DFT results

tetragonal YCrFeSi$_{2}$ [No. 119], j: 0.62, double counting: fixed, kelvin: 600
functional: PBEsol+DMFT at 600 K with J = 0.62 eV and a fixed double counting
smaller of the magnetic-ion shares of the valence and conduction band edge states in DMFT, taken as 0 when no gap exists or a wide band sets it: 0.0 %

cubic ScTe (scandium monotelluride) [No. 225]
functional: r²SCAN
magnetization M: 0.00 μ_B/atom

cubic Sr$_{3}$SnS$_{4}$ [No. 221]
functional: r²SCAN
density: 3.94 g/cm³
energy of cohesion: 4.51 eV atom⁻¹

B2 YIn [No. 221]
functional: PBEsol
V/N: 25.4 Å³ per atom
observed: volume 27.65 Å³/atom (diffraction)

alpha-lithium boron nitride
functional: r²SCAN
ν$_{NQR}$(⁷Li): 0.281 MHz
quadrupole coupling constant C$_{Q}$ of ⁷Li: 0.559 MHz

tetragonal La$_{2}$Be$_{2}$GeO$_{7}$ [No. 113]
functional: r²SCAN
E$_{f}$: -3.10 eV atom⁻¹

LiMo2O4 [C2/m]
functional: r2SCAN+rVV10
E$_{f}$: -2.11 eV atom⁻¹

monoclinic TiGeSi(001) slab [No. 15], 10.8 Å thin film
functional: r²SCAN
surface energy γ: 1.79 J m-2